First-principles data

Compound	Symmetry	experiment	Functional	Result
triclinic Cs₂ZnP₂Se₆	#2	-	r2SCAN+rVV10	elastic stiffness C44 9.1 GPa; elastic stiffness C55 6.6 GPa; elastic stiffness C66 4.4 GPa; elastic stiffness C14 3.6 GPa; elastic stiffness C15 2.0 GPa; elastic stiffness C16 0.2 GPa
Ca2InBi4	I4/mmm	-	r2SCAN+rVV10	elastic stiffness C11 84.2 GPa; elastic stiffness C12 24.0 GPa; elastic stiffness C13 31.1 GPa; elastic stiffness C33 52.6 GPa; elastic stiffness C44 15.4 GPa; elastic stiffness C66 9.6 GPa
tetragonal TiMoSn	#139	-	DFT (r2SCAN)	elastic stiffness C11 169 GPa; elastic stiffness C12 104 GPa; elastic stiffness C13 101 GPa; elastic stiffness C33 191 GPa; elastic stiffness C66 50.0 GPa
triclinic C₁₀H₂₈Cl₄P₄Si	#2	-	r2SCAN+rVV10	elastic stiffness C24 -0.8 GPa; elastic stiffness C25 0.3 GPa; elastic stiffness C26 -0.9 GPa; elastic stiffness C34 -1.3 GPa; elastic stiffness C35 3.5 GPa; elastic stiffness C36 -0.9 GPa
monoclinic Sr₂Te₃O₈	#15	-	DFT (r2SCAN)	elastic stiffness C11 52.4 GPa; elastic stiffness C12 17.2 GPa; elastic stiffness C13 2.4 GPa; elastic stiffness C22 36.5 GPa; elastic stiffness C23 5.3 GPa; elastic stiffness C33 40.2 GPa
clausthalite (PbSe)	-	C11 = 123.7 GPa (300 K), C12 = 19.8 GPa (rock salt, 195.8 K), C44 = 15.91 GPa (298 K)	r2SCAN+rVV10	elastic stiffness C11 138 GPa; elastic stiffness C12 12.4 GPa; elastic stiffness C44 17.9 GPa
La4InSb2	I-42d	-	r2SCAN+rVV10	elastic stiffness C11 101 GPa; elastic stiffness C12 26.0 GPa; elastic stiffness C13 29.3 GPa; elastic stiffness C33 103 GPa; elastic stiffness C44 23.4 GPa; elastic stiffness C66 21.3 GPa
monoclinic Ca₂AlSn	#11	-	DFT (r2SCAN)	elastic stiffness C44 35.4 GPa; elastic stiffness C55 21.6 GPa; elastic stiffness C66 32.7 GPa; elastic stiffness C15 -8.0 GPa; elastic stiffness C25 0.2 GPa; elastic stiffness C35 1.2 GPa
orthorhombic Sc₄Ni₃Ir	#47	-	DFT (r2SCAN)	elastic stiffness C11 210 GPa; elastic stiffness C12 93.1 GPa; elastic stiffness C13 92.0 GPa; elastic stiffness C22 212 GPa; elastic stiffness C23 85.6 GPa; elastic stiffness C33 206 GPa
monoclinic BaSO₃	#6	-	DFT (r2SCAN)	elastic stiffness C46 1.5 GPa
orthorhombic LaNiSn₃	#65	-	DFT (r2SCAN)	elastic stiffness C44 37.3 GPa; elastic stiffness C55 51.0 GPa; elastic stiffness C66 47.8 GPa
orthorhombic W₂RhB₂	#71	-	DFT (r2SCAN)	elastic stiffness C44 115 GPa; elastic stiffness C55 242 GPa; elastic stiffness C66 223 GPa
hexagonal Mg₃CuAg₂In₃	#189	-	DFT (r2SCAN)	elastic stiffness C11 125 GPa; elastic stiffness C12 46.8 GPa; elastic stiffness C13 50.5 GPa; elastic stiffness C33 75.1 GPa; elastic stiffness C44 25.0 GPa
Sr3Ni4Ga2	C2/m	-	DFT (r2SCAN)	elastic stiffness C44 35.5 GPa; elastic stiffness C55 15.4 GPa; elastic stiffness C66 19.3 GPa; elastic stiffness C15 -9.6 GPa; elastic stiffness C25 1.9 GPa; elastic stiffness C35 -3.7 GPa
SrWON2	P1	-	DFT (r2SCAN)	elastic stiffness C24 52.5 GPa; elastic stiffness C25 0.1 GPa; elastic stiffness C26 3.4 GPa; elastic stiffness C34 21.0 GPa; elastic stiffness C35 -8.0 GPa; elastic stiffness C36 -2.3 GPa
monoclinic Ni₂VSe₄	#12	-	DFT (r2SCAN)	elastic stiffness C46 -0.8 GPa
tetragonal CaCu₃Ga₄	#123	-	DFT (r2SCAN)	elastic stiffness C11 134 GPa; elastic stiffness C12 35.5 GPa; elastic stiffness C13 73.6 GPa; elastic stiffness C33 119 GPa; elastic stiffness C44 39.1 GPa; elastic stiffness C66 29.2 GPa
orthorhombic BaMg₃Ga₂	#71	-	DFT (r2SCAN)	elastic stiffness C11 77.5 GPa; elastic stiffness C12 21.5 GPa; elastic stiffness C13 19.3 GPa; elastic stiffness C22 78.7 GPa; elastic stiffness C23 13.5 GPa; elastic stiffness C33 87.7 GPa
Y6CoBr10	P-1	-	r2SCAN+rVV10	elastic stiffness C24 0.1 GPa; elastic stiffness C25 -0.9 GPa; elastic stiffness C26 -7.9 GPa; elastic stiffness C34 -9.6 GPa; elastic stiffness C35 -6.1 GPa; elastic stiffness C36 1.4 GPa
orthorhombic SmBr₃	#63	-	r2SCAN+rVV10	elastic stiffness C44 7.4 GPa; elastic stiffness C55 26.3 GPa; elastic stiffness C66 11.8 GPa
monoclinic Ba₅In₂Bi₅	#12	-	r2SCAN+rVV10	elastic stiffness C46 3.2 GPa
Sc4SiSe3	I4/mmm	-	DFT (r2SCAN)	elastic stiffness C11 207 GPa; elastic stiffness C12 30.6 GPa; elastic stiffness C13 30.3 GPa; elastic stiffness C33 172 GPa; elastic stiffness C44 42.5 GPa; elastic stiffness C66 44.2 GPa
orthorhombic Ca₄Pd₅P₅	#63	-	DFT (r2SCAN)	elastic stiffness C44 37.4 GPa; elastic stiffness C55 36.7 GPa; elastic stiffness C66 49.2 GPa
orthorhombic BaTeS₃	#33	-	r2SCAN+rVV10	elastic stiffness C11 42.5 GPa; elastic stiffness C12 24.2 GPa; elastic stiffness C13 16.4 GPa; elastic stiffness C22 35.9 GPa; elastic stiffness C23 21.3 GPa; elastic stiffness C33 68.6 GPa
hexagonal Sc₈CoAl₃	#186	-	DFT (r2SCAN)	elastic stiffness C11 140 GPa; elastic stiffness C12 46.4 GPa; elastic stiffness C13 39.8 GPa; elastic stiffness C33 115 GPa; elastic stiffness C44 53.5 GPa
orthorhombic MgZnPtO₄	#74	-	DFT (r2SCAN)	elastic stiffness C11 233 GPa; elastic stiffness C12 95.7 GPa; elastic stiffness C13 119 GPa; elastic stiffness C22 339 GPa; elastic stiffness C23 134 GPa; elastic stiffness C33 215 GPa
triclinic C₁₂H₂₀N₄O₁₂P₄	#2	-	r2SCAN+rVV10	elastic stiffness C11 47.5 GPa; elastic stiffness C12 16.2 GPa; elastic stiffness C13 26.9 GPa; elastic stiffness C22 33.8 GPa; elastic stiffness C23 17.0 GPa; elastic stiffness C33 33.6 GPa
monoclinic Ca₂Rh₂Zn₃	#12	-	DFT (r2SCAN)	elastic stiffness C11 82.5 GPa; elastic stiffness C12 40.0 GPa; elastic stiffness C13 35.3 GPa; elastic stiffness C22 133 GPa; elastic stiffness C23 75.4 GPa; elastic stiffness C33 111 GPa
SrCuScTe2Se	Cmcm	-	r2SCAN+rVV10	elastic stiffness C44 28.4 GPa; elastic stiffness C55 28.2 GPa; elastic stiffness C66 40.8 GPa
hexagonal ZrCo₆As₄	#187	-	DFT (r2SCAN)	elastic stiffness C11 296 GPa; elastic stiffness C12 117 GPa; elastic stiffness C13 105 GPa; elastic stiffness C33 273 GPa; elastic stiffness C44 67.7 GPa
ErMnNi4	F-43m	-	DFT (r2SCAN)	elastic stiffness C11 225 GPa; elastic stiffness C12 117 GPa; elastic stiffness C44 72.9 GPa
hexagonal Y₃Ni₂PdIn₃	#189	-	DFT (r2SCAN)	elastic stiffness C11 137 GPa; elastic stiffness C12 70.3 GPa; elastic stiffness C13 80.9 GPa; elastic stiffness C33 108 GPa; elastic stiffness C44 52.5 GPa